DFT results

Cs2AgNbSe4 (space group Fddd) by HSE06 => electronic permittivity 4.28, refractive index 2.07, birefringence 0.257, reflectance below the gap 0.121, electronic polarisability 34.4 Å³ per formula unit
VCu3S3Te (space group No. 160) by r²SCAN => elastic Debye temperature 287.1 K
Zn2NaCsBr6 (space group No. 15) by r2SCAN+rVV10 => electrons per atom (filled shells, Cs 5p) 6.0, band centre from the valence band top (filled shells, Cs 5p) -6.53 eV, electrons per atom (filled shells, Zn 3d) 10, band centre from the valence band top (filled shells, Zn 3d) -5.48 eV, electrons per atom (filled shells, Br 4p) 5.7, band centre from the valence band top (filled shells, Br 4p) -1.30 eV
Al2WAs4 (space group No. 31) by r2SCAN+rVV10 => volume 21 Å³ per atom
TaAuTe5 (space group No. 63), (041) face, Te (out of AuTe2) termination above Te (out of TaTe), Te, Au, Te, Te, Ta (out of TaTe) and AuTe2 by r2SCAN+rVV10 => work function 4.8 eV
Y2IrPdIn4 (space group Amm2) by r²SCAN => electrons per atom (filled shells, In 5s) 1.1, band centre from the Fermi level (filled shells, In 5s) -6.08 eV, electrons per atom (filled shells, In 5p) 2.2, band centre from the Fermi level (filled shells, In 5p) -2.91 eV
NbZrSr2Rb4O7N (space group No. 7), site: Sr1 by an estimate of Ce³⁺'s light (PBEsol ΔSCF and a learned potential's force constants) => estimated Stokes shift of Ce³⁺ 0.31 eV, estimated width of each of Ce³⁺'s two emission bands at 300 K 231 meV
HfBaN2 (space group No. 129), point defect C_N, Wyckoff position 2a (0.75, 0.25, 0) by r2SCAN with HSE06 band edges (remark: further charges may be stable) => unpaired electrons (charge 0) 1, unpaired electrons (charge -1) 0.00
1L-MoSeS/1L-ZrSeS by HSE06 with r2SCAN's spin-orbit shift => calculated lower sheet's gap 1.38 eV, calculated upper sheet's gap 1.94 eV
MoHfB2 (space group No. 38) by r²SCAN => states at Fermi level with spin-orbit coupling 0.13 per eV per atom
Fe4LaSi4 (space group No. 87) by r²SCAN => mean Bader charge (La) 1.50 e, mean Bader charge (Fe) -0.13 e, mean Bader charge (Si) -0.25 e
Ag5IrY6 (space group No. 65) by r²SCAN => states at the Fermi level 0.64 per eV per atom
Hf3NbRh2 (space group P4/mmm) by r²SCAN => reflectance (450 nm) 44 %, reflectance (550 nm) 53 %, reflectance (633 nm) 62 %, reflectance (650 nm) 64 %
zinc-blende GaSb (space group F-43m), Si on Sb's site next to Zn on Ga's site by HSE06 => net spin moment (charge -2) 0 μB
Ni3Pt4W2 (space group No. 12), (001) face, 15.1 Å thin film by r²SCAN => surface energy 2.5 J/m²
FeMnSr2O6 (space group No. 225) by HSE06 => calculated gap of one spin 2.35 eV
Bi2ThLi2 (space group No. 164) by r²SCAN => mean electron effective mass 0.46 electron masses
triclinic bismuth nickel oxide by HSE06, on the structure from r2SCAN+U => electronic permittivity in HSE06 6.69
HgAgKS2 (space group No. 12) by HSE06 => formation energy -0.6 eV per atom
AgCaP (space group No. 189), point defect Ag_i by r2SCAN with HSE06 band edges => transition level above valence band (+1/0) 0.15 eV, transition level below conduction band (+1/0) 0.01 eV
InAsS4 (space group I-4), As on In's site by r2SCAN+rVV10 with HSE06 band edges => transition level above valence band (-1/-2) 2.50 eV, transition level below conduction band (-1/-2) 0.43 eV
Ba2Au2Na2Te3Se (space group No. 1) by r²SCAN => mean distance from Te to its nearest neighbour 2.589 Å
ZnKAs (space group No. 187) by r2SCAN+rVV10 => bulk modulus 38 GPa
Cu(111)/Li3P(0001) by r2SCAN+rVV10 => shortest distance across 2.27 Å, interface dipole 2.88 eV
C18H16N2 (space group No. 2) by r2SCAN+rVV10 => electrons per atom (filled shells, C 2p) 2.8, band centre from the valence band top (filled shells, C 2p) -4.98 eV, electrons per atom (filled shells, H 1s) 0.7, band centre from the valence band top (filled shells, H 1s) -5.81 eV, electrons per atom (filled shells, N 2p) 3.3, band centre from the valence band top (filled shells, N 2p) -3.55 eV
LuLaS2 (space group No. 160) by HSE06 (remark: doubtful) => mean Fermi velocity 3.986 10⁵ m/s
CsAlF4·2H2O (space group No. 15) by r²SCAN => formation energy -2.4 eV per atom
Ti2CS MAX phase by HSE06 => isotropic shear modulus 147 GPa, isotropic Young's modulus 355 GPa, isotropic Poisson's ratio 0.203, elastic constant C11 367 GPa, elastic constant C12 113 GPa, elastic constant C13 109 GPa [lab value: shear modulus 128 GPa (hexagonal MAX phase, polycrystal, 298 K, sound velocities), Young's modulus 290 GPa (hexagonal 211 MAX phase, ceramic, 300 K, ultrasonic echo-pulse), Poisson's ratio 0.16 (ultrasonic pulse-echo sound velocities)]
Ga3La3Sb2O12 (space group No. 230) by r²SCAN => volume 14 Å³ per atom
Sm2Zn(SO4)2(TeO3)2 (space group P-1) by r²SCAN => elastic constant (C45) 4.5 GPa, elastic constant (C46) -3.6 GPa, elastic constant (C56) 9.6 GPa
IrPtBa2N2 (space group No. 47) by r²SCAN => bulk modulus 107 GPa
UPbNa2O6 (space group No. 146) by r²SCAN => volume 14 Å³ per atom